Calculated properties

[r²SCAN] rhombohedral Na2TlIn6 (space group R-3m): average volume of sodium atoms by Bader partitioning = 10.1 Å3, average volume of thallium atoms by Bader partitioning = 29.5 Å3, average volume of indium atoms by Bader partitioning = 31.8 Å3
[r2SCAN+U+rVV10] Cs2NiMnBr6 (space group R-3m): T_Curie = 137 K, mean-field estimate of the ordering temperature = 276 K, Weiss temperature = -160 K, magnon energy bandwidth = 103 meV, spin stiffness D = 209 meV Å², A_ex = 0.83 pJ/m
[r2SCAN+rVV10 with HSE06 band edges] AgZn2InTe4 (space group I-42m), F on Te's site: zero-phonon energy for hole capture at a centre of charge 0 = 1.09 eV, E_rel (h⁺ capture at q = 0) = 0.62 eV, mean phonon energy E_ph for capture of a hole by the 0 charge state = 18 meV, lower bound on the HR factor for hole capture at charge 0 = 33.6, classical barrier for nonradiative hole capture in charge state 0 = 0.09 eV, E_em (radiative h⁺ capture, initial charge 0) = 0.47 eV
[r2SCAN+U] MgV4O10 (space group P-1): hull distance = 74 meV per atom, volumetric mass density = 3.09 g/cm³
[HSE06] tetragonal Ba2CaO2F2 (space group I4/mmm), (103)-oriented surface, outermost layer half a layer of O, subsurface F, from the bulk band edges: surface ionization potential (IP) = 4.6 eV
[r²SCAN] tetragonal Ca2Au3ZnGe4 (space group P-4m2): Fermi-level DOS projected onto Ca 3d orbitals (per eV per Ca atom) = 0.19, Fermi-level DOS projected onto Au 5d orbitals (per eV per Au atom) = 0.11, Fermi-level DOS projected onto Zn 3d orbitals (per eV per Zn atom) = 0.013, Fermi-level DOS projected onto Ge 4s orbitals (per eV per Ge atom) = 0.051, Fermi-level DOS projected onto Ge 4p orbitals (per eV per Ge atom) = 0.44
[r2SCAN+D3(BJ)] tetragonal Al4PAs3 (space group P-4m2), under biaxial strain of +3% in the (001) plane, other dimensions fixed: computed energy band gap = 1.7 eV
[HSE06] monoclinic Sr5Ga6O14 (space group P21/c): computed smallest direct gap = 4.76 eV, computed band gap in the presence of spin-orbit coupling = 4.76 eV
[r²SCAN] triclinic CuWO4 (space group P-1), at 6 GPa (remark: doubtful: the cell's symmetry or starting geometry may have kept it from a lower structure): unit-cell parameter a = 4.538 Å, b-axis lattice constant = 4.899 Å, lattice constant c = 5.604 Å, volumetric mass density = 8.299 g/cm³, average distance from each atom to its closest neighbor = 1.872 Å, shortest O–neighbor distance in the first coordination shell = 1.805 Å; vs measured: CuWO4 (P-1): a = 4.71, b = 5.845, c = 4.888 Å (on the paper's own axes); CuWO4 (distorted wolframite, P-1) at ambient pressure: density 7.79 g/cm³ (single crystal, X-ray density, X-ray diffraction)
[r2SCAN shifted to the HSE06 gap] monoclinic Cs2Pd(CO3)2 (space group C2/m): direct absorption onset at α = 1 μm⁻¹ = 3.76 eV, computed optical absorption onset relative to E_g = 1.01 eV, direct absorption onset at α = 10 μm⁻¹ = 5.05 eV, direct contribution to the absorption coefficient at 589 nm = 0.00 per μm, maximum theoretical PV efficiency for a 0.5-micrometer-thick absorber (direct absorption only) = 1.4 %
[r2SCAN+rVV10] stibioclaudetite (SbAsO3) (space group P21/c): modulus of the arsenic nuclear quadrupole coupling e²Qq/h = 208 MHz, highest zero-field quadrupole resonance frequency of the As nuclei = 104 MHz
[r²SCAN] ScNi2In2 (space group P-3m1): real part of the dielectric function at 633 nm = 5.0, imaginary part of the dielectric constant at a wavelength of 633 nm = 18